At the DFT-PBEsol level, trigonal WAlN2 (P3m1) shows a N(E) within ~0.2 eV of EF of 0.661 states/eV per atom, a mean Fermi speed of 2.471 10⁵ m/s, a GH of 103.2 GPa, a polycrystalline Young's modulus (Hill) of 272.4 GPa, a C11 of 388.0 GPa and a C12 of 159.4 GPa. At the r2SCAN+D4 level, monoclinic LuOAt (P21/c) shows a computed minimum direct band gap of 3.17 eV. According to r2SCAN+rVV10, tetragonal IrPtBe3 (I4mm) has a formation energy from the elements of -0.67 eV/atom. According to PBEsol+DMFT at 600 K with a fixed double counting, hexagonal ZrCrB4 (P6/mmm) (double counting: fixed, kelvin: 600) has a relative DMFT spectral weight of the magnetic ions at the poorer gap edge (taken as 0 for no gap or a gap set by a wide band) of 0.0 %. According to DFT (r2SCAN), monoclinic Bi2NiMnO6 (P21/c) has a theoretical density of 9.07 g/cm^3, an energy above the lowest-energy combination of other phases of 27 meV/atom and a cohesive energy Ec of 4.44 eV/atom. According to DFT (r2SCAN), trigonal BiMnTaO6 (P312) has a theoretical density of 7.93 g/cm^3, an energy above the lowest-energy combination of other phases of 22 meV/atom and a cohesive energy Ec of 5.65 eV/atom. At the PBE+D3(BJ) level, an isolated sheet of trigonal MoSSe (P-3m1) (2-layer-thick film) shows an energy of cleavage of 0.54 J/m². According to DFT (r2SCAN), trigonal ordered Cs0.5Na0.5AcO2 (P3m1) has a theoretical density of 6.92 g/cm^3, an energy above the lowest-energy combination of other phases of 54 meV/atom and a cohesive energy Ec of 5.23 eV/atom. According to HSE06@PBE, tetragonal ordered Mg0.5Cd0.5F2 (P4/mmm) has a computed VBM–CBM gap of 6.03 eV. Measurements on ZnGeAs2 (I-42d) find a density of 5.32 g/cm³ (chalcopyrite). According to DFT (r2SCAN), chalcopyrite ZnGeAs2 has a theoretical density of 5.30 g/cm^3. According to r2SCAN, of the electrons alone, at long wavelengths, monoclinic NaSH·H2O (Cc) has an optical refractive index of 1.554 and a n_max − n_min of 0.066. At the MACE-MPA-0 (machine-learned potential) level, trigonal ordered Ta0.375Nb0.625N (P3m1) ((0001) biaxial strain, ε = -0.8%) shows a strain energy Es of 3.473 meV/atom and an average in-plane normal stress (+ tensile, − compressive) of -6.422 GPa. At the DFT (LDA) level, Hg4ICl7 (Pm) shows a computed Eg (direct) of 0.634 eV. In experiments on NaSb (monoclinic, P21/c), the band gap is 0.8 eV (approximate). According to r2SCAN+rVV10, tetragonal NaSb (P4/mmm) has a computed VBM–CBM gap of 0.00 eV. At the DFT (r2SCAN) level, rock-salt ScS ((111) biaxial strain, ε = +3%) shows a lowest zone-center optical phonon frequency (negative if imaginary) of 293.6 cm⁻¹. At the DFT-PBE level, hexagonal ScNi3Si2 (P6/mmm) shows a total magnetic moment per atom of 0.00 Bohr magnetons per atom. Experimentally, ReAl6 (Cmcm) has a density of 5.1 g/cm³ (X-ray). At the DFT (r2SCAN) level, orthorhombic ReAl6 (Cmcm) shows a theoretical density of 5.15 g/cm^3, an energy above the lowest-energy combination of other phases of 15 meV/atom, a cohesive energy Ec of 4.37 eV/atom and a density of states at the Fermi energy of 0.20 per eV per atom. When MnGa2S4 (Pna21) is measured, the density is 3.54 g/cm³ (β, quenched from 950-1000 C, X-ray density). At the DFT (r2SCAN) level, MnGa2S4 (Pna21) shows a theoretical density of 3.47 g/cm^3, an energy above the lowest-energy combination of other phases of 5 meV/atom and a cohesive energy Ec of 3.87 eV/atom. At the hybrid DFT (HSE06) level, tetragonal Sr2PtH2 (I4/mmm) shows a computed VBM–CBM gap of 0.48 eV. According to DFT (r2SCAN), trigonal HfWC (P3m1) (remark: without LO-TO splitting) has a maximum zone-center phonon frequency (no LO-TO splitting) of 644 cm⁻¹. Experiment gives YSe (Fm-3m) a volume of 23.76 Å³/atom (diffraction). According to PET-OMAD-S (machine-learned potential), rock-salt YSe (Fm-3m) has an atomic volume of 23.0 Å3/atom. At the BLYP level, akimotoite (MgSiO3) (R-3) (at p = 12 GPa) (remark: doubtful) shows a hole conductivity effective mass (directional harmonic mean) of 2.391 m_0. At the DFT (r2SCAN) level, trigonal MgAl2Se4 (P3m1) shows a formation energy from the elements of -1.12 eV/atom. According to r2SCAN+rVV10, trigonal BaSn2 (P-3m1) has a photon-energy span of the hyperbolic band of 0.00 eV, a metric chroma (C*) of 1, a CIE 1976 lightness (L*) of 75, a CIELAB red–green component of 0.00, a b* component in CIE L*a*b* color space of -1 and a total solar absorptance of a smooth, flat surface of 53 %. According to hybrid DFT (HSE06), monoclinic FeCr4VS8 (P2/m) has a total magnetic moment per atom of 0.00 Bohr magnetons per atom. As measured, bulk CuI (F-43m) has a band gap of 3.0 eV. At the DFT (r2SCAN) level, a γ-CuI(110) slab (F-43m) (6.3 Å thick) shows a computed VBM–CBM gap of 1.24 eV. In the lab, CsCl (Pm-3m) shows a shear modulus of 10 GPa, a Young's modulus of 25 GPa (cubic, polycrystal, 293 K), a C11 of 36.706 GPa (300 K), a C12 of 9.2 GPa (cesium chloride) and a C44 of 8.04 GPa (CsCl type, single crystal, 298 K, adiabatic). According to DFT-PBE, B2 CsCl has a GH of 7.45 GPa, a polycrystalline Young's modulus (Hill) of 19.08 GPa, a C11 of 32.45 GPa, a C12 of 5.45 GPa and a C44 of 4.90 GPa. According to r2SCAN+D3(BJ), NbWS2Se2 (Pm) has an average distance d_avg from W to the 6 nearest atoms of 2.479 Å. When unstrained PtCoO2 (delafossite 3R, R-3m) is measured, the resistivity is 1.8 μΩ cm (single crystal, in the basal plane, 295 K, electrical transport). When unstrained PtCoO2 (delafossite, R-3m) is measured, the resistivity is 2.1 μΩ cm (single crystal, in the basal plane, 295 K, four-probe a.c. transport). According to DFT-PBEsol, delafossite PtCoO2 ((0001) biaxial strain, ε = +1.5%) has a basal-plane ρe-ph at 300 K of 2.581 μΩ·cm, a phonon resistivity ρph parallel to c at T = 300 K of 9440 μΩ·cm, an electron-phonon mass enhancement parameter λ of 0.065 and a mean free path of electrons at 300 K of 55.04 nm. At the DFT-PBE level, orthorhombic CaI2 (Pnnm) shows a hole conductivity effective mass (directional harmonic mean) of 0.958 m_0. At the DFT (LDA) level, a tetragonal RuIrO4(100) slab (P-421m) (4.5 Å thick) (remark: doubtful) shows a WF of 5.83 eV. According to DFT (r2SCAN), orthorhombic K2PdSb2 (Cmcm) has an atomic volume of 34.7 Å3/atom.